compound, space group, system, theory, lattice parameter c [Å], crystallographic density D_x [g/cm³], mean nearest-neighbour distance [Å], shortest Zr nearest-neighbour distance [Å], longest Zr bond length in the first coordination shell [Å], average Poisson strain [%], observed
zirconium monosulfide (ZrS), P4/nmm, -2% axial strain in the [100] direction, r²SCAN, 5.584, 5.701, 2.618, 2.618, 2.885, 0.886, "unstrained ZrS (P4/nmm): a = 3.55, c = 6.31 Å (diffraction)"